Computed values

Crystal & Space group & Functional & Energy of formation [eV per atom] & lab value \\
\hline
CsV2O5 & Pna21 & r2SCAN+U & -2.4 & - \\
TlPb$_{6}$S$_{7}$ & R-3 & DFT (r2SCAN) & -0.6 & - \\
Lu3In & Pm-3m & DFT (r2SCAN) & -0.3 & - \\
KBaSrIr & P3m1 & DFT (r2SCAN) & -0.1 & - \\
TlLaSe2 & R-3m & HSEsol & -1.6 & - \\
Sr3NiNb2O9 & P-3m1 & r2SCAN+U & -3.0 & - \\
ZrVC2 & P4/mmm & DFT-PBEsol & -0.5 & - \\
Sr$_{2}$Ir$_{3}$Pt & R-3m & DFT (r2SCAN) & -0.5 & - \\
Ta$_{4}$Ni$_{3}$P & I4/mcm & DFT-PBE & -0.3 & - \\
Ba$_{2}$VO$_{4}$ & I4/mmm & hybrid DFT (HSE06) & -2.8 & - \\
LaPt$_{6}$B$_{2}$ & P6/mmm & DFT (r2SCAN) & -0.8 & - \\
AuCu3-type YSn$_{3}$ & Pm-3m & DFT (r2SCAN) & -0.4 & formation enthalpy -209.2 kJ/mol (calorimetry) \\
TlInGe$_{2}$Se$_{6}$ & P1 & r2SCAN+rVV10 & -0.5 & - \\
Ag2ReO4 & I-42m & DFT (r2SCAN) & -1.1 & - \\
KSe$_{3}$Br & R3m & PBEsol+D3(BJ) & -0.4 & - \\
Cs$_{2}$AuF & Cmcm & r2SCAN+rVV10 & -1.6 & - \\